crystal; space group; case; functional; remark; result; expt.
Au8Ag; I4/mmm; (110) surface, 12.2 Å film; PBEsol; -; workfunction 5.14 eV; -
Ba5(BO3)3(CN); C2221; -; r2SCAN; -; magnetic moment per atom 0.00 μ_B/atom; -
Ra2LuIrO6; Fm-3m, #225; -; r2SCAN; -; "magnetic moment on the iridium atom 0.83 Bohr magnetons; magnetic moment on the oxygen atom 0.13 Bohr magnetons"; -
Sc3RhB7; Cmcm, #63; -; r2SCAN; -; product of resistivity and electron mean free path along the least favourable axis 32.0 ×10⁻¹⁶ Ω m²; -
Sc2CoGaGe; C2/m; -3% uniaxial strain along [100]; MACE-MPA-0 (machine-learned potential); -; "E(ε) − E(0) 5.786 meV/atom; applied uniaxial stress (σ > 0 for tension) -3.724 GPa"; -
Al4V2O11; P-1, #2; -; r2SCAN+D4; -; magnetic moment per atom 0.00 μ_B/atom; -
P21/c As2Se3(010) on F-43m InP(100), fit 2; -; -; r2SCAN+rVV10 with HSE06 band edges; -; "ΔEv (As2Se3 relative to InP) -0.779 eV; ΔEc (As2Se3 relative to InP) -0.197 eV"; -
BaVNiP2; I-4m2, #119; +1% biaxial strain in the (001) plane; PBEsol; -; "density of states within about 0.2 eV of the Fermi energy 0.417 states/eV per atom; spin polarization near EF 51.89 %; largest single-site spin moment (m_max) 0.954 Bohr magnetons; magnetocrystalline anisotropy energy (positive for an easy axis) 0.004 meV/atom; MAE per unit volume (positive for easy-axis anisotropy) 0.031 MJ/m³; orbital contribution to the magnetic moment of the most magnetic element -0.005 Bohr magnetons"; -
CsTlHg2Cl6; C2/c; -; r2SCAN+rVV10; -; "minimum Hg–Cl interatomic distance 2.35 Å; minimum Tl–Cl interatomic distance 3.09 Å; minimum Cs–Cl interatomic distance 3.37 Å"; -
RhAsSe; P2_13, #198; -; r2SCAN shifted to the HSE06 gap; -; "zero-frequency electronic refractive index 4.10; clamped-ion dielectric permittivity ε(∞) 16.8; n(589 nm) 5.39; energy at which direct absorption first reaches 1 per micrometre 1.95 eV; calculated E_onset − Eg 0.45 eV; energy at which direct absorption first reaches 10 per micrometre 2.03 eV"; -
a-Al0.31Hf0.28Ta0.24Y0.17O1.88; -; -; r2SCAN+rVV10; a learned potential made the glass; "density 6.886 g/cm³; E-modulus 131.027 GPa; average coordination number of the cations 5.829; average bond length d_avg 2.048 Å; per-atom formation energy -3.431 eV atom⁻¹"; -
Ca4InSnP2; Amm2, #38; -; r2SCAN+rVV10; -; "ε2 at 3 eV excluding the intraband (Drude) term 8.5; ε2 at 5 eV excluding the intraband (Drude) term 4.1"; -
MgCd2Te3; Cc, #9; -; r2SCAN+rVV10; -; "modulus of rigidity (G) 13 GPa; E-modulus 36 GPa"; -
Ga2O3; P63/mmc; -; the study of doping limits (r2SCAN, against HSE06's band edges); -; "lowest Fermi level attainable by p-type doping, referenced to the VBM 1.97 eV; n-type doping limit below the conduction band minimum -0.63 eV"; -
CsAgCl3; I4/mmm, #139; holes; r2SCAN+SOC; The undoped crystal's own electrons and holes change the coefficient by 10 μV/K or more up to 10²¹ per cm³ at 300 K, up to 10²¹ at 600 K and up to 10²¹ at 900 K, and the second set's often at heavier doping and lower temperature too. Those values, of which some even have their sign reversed, hang on the overlap, and on giving electrons and holes the same relaxation time. r2SCAN can close a real gap. HSE06 gives these bands no gap; "S (600 K, doping 1e+18 cm⁻³) -15 μV K⁻¹; S (600 K, doping 1e+19 cm⁻³) -15 μV K⁻¹; S (600 K, doping 1e+20 cm⁻³) -15 μV K⁻¹; S (600 K, doping 1e+21 cm⁻³) 9 μV K⁻¹"; -
TlGaAl2As4; I-42m, #121; -; r2SCAN+rVV10; -; E_form -0.38 eV atom⁻¹; -
CdGe6Te7; Cm, #8; -; r2SCAN+rVV10; -; calculated bandgap 0.41 eV; -
Ti2Ge; P4/nmm, #129; -; r2SCAN; -; "mean Bader charge on titanium atoms 0.98 e; mean Bader charge on germanium atoms -1.96 e"; -
hexagonal GdInO3 (11-20) contacted by orthorhombic TaIrTe4 (001); -; -; r2SCAN+rVV10 with HSE06 band edges; "this method failed a lab check: a barrier's change between two metals on one substrate; 4f levels left out"; "electron Schottky barrier 1.54 eV; hole Schottky barrier 2.00 eV"; -
CeCuGe; P6_3/mmc, #194; -1.6% biaxial strain in the (0001) plane; PBEsol; -; "density of states within about 0.2 eV of the Fermi energy 2.346 states/eV per atom; spin polarization near EF 71.46 %; largest single-site spin moment (m_max) 0.666 Bohr magnetons; E(ε) − E(0) 3.371 meV/atom; mean biaxial stress (tension positive) -1.973 GPa"; unstrained CeCuGe (P63/mmc): ordered moment 1.11 μB (for Ce, 1.5 K, neutron powder diffraction)
Sn3Ge13; Cm, #8; neutral V_{Sn} center (site 3 of 3), 48-atom cell; r2SCAN; -; displacement d_max of the most displaced host atom 2.291 Å; -
CoAl (110) in contact with VB (111); -; -; r2SCAN+rVV10; -; "ideal work of separation 4.68 J m-2; adhesion energy Wad (capped at twice the metal's surface energy) 4.68 J m-2; wetting angle 41 °; interfacial spacing d 1.70 Å"; -
Ni2(O3)(SO4); Pmn2_1, #31; -; r2SCAN+U and HSE06; -; "stiffness coefficient c44 49.4 GPa; stiffness coefficient c55 16.5 GPa; stiffness coefficient c66 53.9 GPa"; -
rhombohedral LaAlO3 (01-12)/TiO2 (112) (I4_1/amd); -; -; r2SCAN+rVV10; -; minimum atom–atom distance between film and substrate 1.81 Å; -
BaTi(PO4)2; C2/m, #12; -; r2SCAN shifted to the HSE06 gap; -; "energy at which direct absorption first reaches 1 per micrometre 4.59 eV; calculated E_onset − Eg 0.14 eV; energy at which direct absorption first reaches 10 per micrometre 4.89 eV; optical absorption coefficient for vertical transitions at a wavelength of 589 nm 0.00 per μm; theoretical maximum power conversion efficiency of a 0.5 μm thick solar cell from direct absorption 0.0 %"; -
BaPb3; R-3m; -; r2SCAN; -; "ε2 at 3 eV excluding the intraband (Drude) term 10; ε2 at 5 eV excluding the intraband (Drude) term 4.7"; -
MgZnS2; R3m, #160; -; r2SCAN+SOC; -; "ΔSO 0.063 eV; spin splitting of the valence band 0.00 meV; spin splitting ΔCB 0.00 meV"; -
Gd6BiO12; R-3; -; r2SCAN; -; incompressibility 147 GPa; -
AgAuGa2S4; I-4, #82; -; r2SCAN; -; density 5.57 g/cm³; -
Ru2SiB2; I4/mmm, #139; -; r2SCAN; -; "ruthenium 4d density of states at the Fermi energy per eV per ruthenium atom 0.19; silicon 3p density of states at the Fermi energy per eV per silicon atom 0.17; boron 2p density of states at the Fermi energy per eV per boron atom 0.12"; -
Ga2SnTe; I-42d, #122; -; r2SCAN+rVV10 and r2SCAN; -; average ion-clamped dielectric constant 16.24; -
InAlP2; P-4m2, #115; +1% biaxial strain in the (110) plane; HSE06; -; calculated minimum direct energy gap 2.441 eV; Al0.5In0.5P (alloy, F-43m): smallest direct gap 2.69 eV (film, 5 K)